DFT results

Nb5Ta4W [P4/mmm] | r²SCAN | bulk modulus 197 GPa
LiHfPd2 [Fm-3m] | GGA-PBEsol | bulk modulus 133 GPa
Ba2SSi [Cmcm] | r2SCAN+rVV10 | bulk modulus 39 GPa
C12H14AgN3O3S [Pc] | r2SCAN+rVV10 | bulk modulus 21 GPa
HfSi2Zr [Pmn2_1] | PET-MAD-S 1.6 (machine-learned potential) | bulk modulus 134 GPa
CaO6SiTe [P312] | r²SCAN | bulk modulus 130 GPa
MoRhZr6 [I4/mmm] | r²SCAN | bulk modulus 115 GPa
CoGa6La2 [Fm-3m] | r²SCAN | bulk modulus 77 GPa
CuLaNi [Pmma] | r²SCAN | bulk modulus 80 GPa
L21 MgNi2Sb | GGA-PBEsol | bulk modulus 127 GPa
Gd3O6Sc [Ia-3] | r²SCAN | bulk modulus 146 GPa
Cu4Te4Ti [I-42m] | PET-OMat-S (machine-learned potential) | bulk modulus 52 GPa
GeHg2P4Si [I-4] | r²SCAN | bulk modulus 80 GPa
rhombohedral Br6Cs4Pb | r2SCAN+rVV10 | bulk modulus 14 GPa [experiment: bulk modulus 10.5 GPa (single crystal, high-pressure single-crystal XRD)]
BaGa2GeZn [Imm2] | r²SCAN | bulk modulus 56 GPa
Cu2IrZr [I4/mmm] | r²SCAN | bulk modulus 186 GPa
AuLa3Se7Si [P6_3] | r2SCAN+rVV10 | bulk modulus 60 GPa
SSe5VZr2 [Cm] | rVV10 | bulk modulus 37 GPa
Ru2Si2Sm [I4/mmm], spin polarisation off | r²SCAN | bulk modulus 151 GPa
Ca2LaO6Sb [R-3] | r²SCAN | bulk modulus 128 GPa
AuCa2Ga5 [Cmcm] | r²SCAN | bulk modulus 63 GPa
Cr2Ir [Fd-3m] | r²SCAN | bulk modulus 310 GPa
B2S4Sn [P2_1/c] | r²SCAN | bulk modulus 38 GPa
Ca2GaPd3 [R-3m] | MACE-MPA-0 (machine-learned potential) | bulk modulus 79 GPa